First-principles data

Ca5Al2Bi6 [Pbam], (201) surface by r2SCAN -> work function 4.02 eV
In5AlP4Sb2 [P3m1], +0.75% uniaxial strain along [1-100] by GAM -> minimum optical phonon frequency ω<sub>min</sub> at the Γ point (imaginary modes negative) 25.96 cm⁻¹
Cd<sub>2</sub>SnSiP<sub>4</sub> [I-4], holes by r²SCAN + spin-orbit coupling -> S (300 K, doping 1e+18 cm⁻³) 558 μV/K, S (300 K, doping 1e+19 cm⁻³) 364 μV/K, S (300 K, doping 1e+20 cm⁻³) 190 μV/K, S (300 K, doping 1e+21 cm⁻³) 70 μV/K
HgNiPuO<sub>6</sub> [C2/c] by r²SCAN+U -> per-atom electron population of the occupied Hg(5d) states 9.7, occupied Hg 5d band center relative to the valence band maximum -5.00 eV, per-atom electron population of the occupied Ni(3d) states 8.0, occupied Ni 3d band center relative to the valence band maximum -3.50 eV, per-atom electron population of the occupied Pu(6d) states 1.6, occupied Pu 6d band center relative to the valence band maximum -3.93 eV
(100) B20 RuGe surface [P2<sub>1</sub>3], Ru termination above Ge by r2SCAN -> E<sub>surf</sub> 1.78 J m⁻²
Ba<sub>5</sub>In<sub>4</sub>Te<sub>4</sub>S<sub>7</sub> [Imm2] by r²SCAN+rVV10 and r²SCAN -> ν of the strongest IR band 298 cm⁻¹, IR intensity of the most intense mode 706 km/mol, sum of infrared (IR) band intensities 5503 km/mol, maximum polar-mode LO frequency ω<sub>LO</sub> 356 cm⁻¹
LaCu2 [P6/mmm], La 3d core level, reference: fcc lanthanum, in space group 225 by r2SCAN -> core-level binding energy shift due to initial-state effects -0.09 eV
monolayer In2Se3-oct stacked on monolayer GeH by HSE06 with r²SCAN's spin-orbit shift (remark: unreliable, as it has next to no gap) -> calculated energy gap of the bottom layer 1.952 eV, calculated energy gap of the top layer 1.504 eV
Cu2Mg3O5 [C2/m], start: r²SCAN by spin-polarised G0W0@r²SCAN -> energy separation from the CBM up to the lowest empty d state in one-shot GW on r2SCAN 0.00 eV
ZnBeS<sub>2</sub> [I-42d] by r2SCAN -> energy above the ground-state hull 13 meV/atom, E<sub>coh</sub> per atom 3.88 eV per atom, crystallographic density D<sub>x</sub> 3.42 g/cm3
SrLa<sub>2</sub>Ru [R3m] by r2SCAN -> free-carrier plasma energy without interband screening 2.02 eV, smallest eigenvalue of the unscreened plasma frequency tensor 1.94 eV, lowest plasmon frequency 9.46 eV, absorptance averaged over the solar spectrum in the opaque limit 47 %, daylight transmittance of a 10 nm film 27 %, width of the energy range where the principal components of Re ε differ in sign 0.00 eV
orthorhombic nickel(II) arsenate, absolute temperature 600 K by r²SCAN+U -> heat-carrier mean free path (median) 35 nm, thermal-conductivity-weighted median phonon group velocity 3.5 km/s, median τ of heat-carrying phonons 8.6 ps
GaSCl [Pmn21], at 300 K by r²SCAN+rVV10 -> median heat-carrier speed in the least thermally conductive direction 1.1 km/s, median τ of heat-carrying phonons along the direction of lowest κ 14 ps
β-magnesium silicide, +2% equibiaxial strain in (001), other strain components zero by AK13 -> calculated minimum direct band gap 2.706 eV; vs measured: unstrained Mg2Si (Fm-3m): smallest direct gap 2.17 eV (roughly, at 77 K, by reflectivity)
Na<sub>4</sub>SnTe<sub>4</sub> [P2<sub>1</sub>2<sub>1</sub>2<sub>1</sub>] by r²SCAN+rVV10 -> m<sub>h</sub>* (∥ b) 0.52 m_e, effective mass of holes in the a direction 6.1 m_e, hole mass parallel to the c-axis 6.3 m_e
crystalline Zr<sub>3</sub>HfN<sub>4</sub>/amorphous Al<sub>2</sub>O<sub>3</sub> interface by r2SCAN (remark: a learned potential made the glass; this method failed its lab check) -> effective work function 4.952 eV
NaRh2O4 [Pnma] by r2SCAN -> plasma frequency 0.40 eV, root-mean-square Fermi velocity 0.75 ×10⁵ m/s, resistivity–mean free path product (ρλ) 267 ×10⁻¹⁶ Ω m², minimum plasma frequency 0.33 eV, plasma frequency along the direction where it is highest 0.43 eV, product of bulk resistivity and mean free path (ρ<sub>0λ</sub>) along the optimal axis 235 ×10⁻¹⁶ Ω m²
BaPtGa<sub>6</sub> [P4/mmm] by r2SCAN (remark: metallic, and in good metals electrons carry most of the heat) -> K/μ 2.02, longitudinal sound velocity v<sub>L</sub> 4.01 km/s, shear wave velocity 2.19 km/s, mean sound velocity v<sub>m</sub> 2.44 km/s, Debye temperature 267 K, κ<sub>min</sub> 0.63 W/mK
Cs3AgCa2Cl9 [P-3m1] by r²SCAN+rVV10 -> magnetisation μ<sub>0M</sub> 0.026 T, spin polarisation at the Fermi level -100 %
YZrS<sub>3</sub> [Pnma] by r2SCAN -> shear modulus of elasticity 46.6 GPa, Young's modulus 120 GPa, negative ratio of transverse to axial strain 0.29, crystallographic density D<sub>x</sub> 4.58 g/cm3, bulk modulus of elasticity 92.5 GPa, universal anisotropy 1.3
MgGa<sub>4</sub>O<sub>7</sub> [C2/c] by r2SCAN -> ν of the strongest IR band 570 cm⁻¹, IR intensity of the most intense mode 1169 km/mol, sum of infrared (IR) band intensities 6810 km/mol, maximum polar-mode LO frequency ω<sub>LO</sub> 824 cm⁻¹
CuMg<sub>2</sub>V<sub>2</sub>O<sub>8</sub> [P2<sub>1</sub>/c] by r2SCAN (remark: without LO-TO splitting) -> highest phonon wavenumber at q = 0 (without LO–TO splitting) 921 cm⁻¹
Hf<sub>2</sub>Ir [I4/mmm] by PET-MAD-S 1.6 (machine-learned potential) -> minimum optical phonon frequency ω<sub>min</sub> at the Γ point (imaginary modes negative) 113.0 cm⁻¹
BaSb<sub>2</sub>F<sub>12</sub> (barium hexafluoroantimonate) [P-1], F-site S, Wyckoff 2i, x = 0.24, y = 0.4, z = 0.55, growth conditions giving the defect its lowest formation energy by r²SCAN+rVV10 with HSE06 band edges (remark: further charges may be stable) -> formation energy E<sub>f</sub> of the defect with charge +3 for a Fermi level at the top of the valence band -6.15 eV, formation energy E<sub>f</sub> of the defect with charge +2 for a Fermi level at the top of the valence band -4.06 eV, formation energy E<sub>f</sub> of the defect with charge +1 for a Fermi level at the top of the valence band -1.93 eV, formation energy E<sub>f</sub> of the defect with charge 0 for a Fermi level at the top of the valence band 1.92 eV, formation energy E<sub>f</sub> of the defect with charge -1 for a Fermi level at the top of the valence band 7.71 eV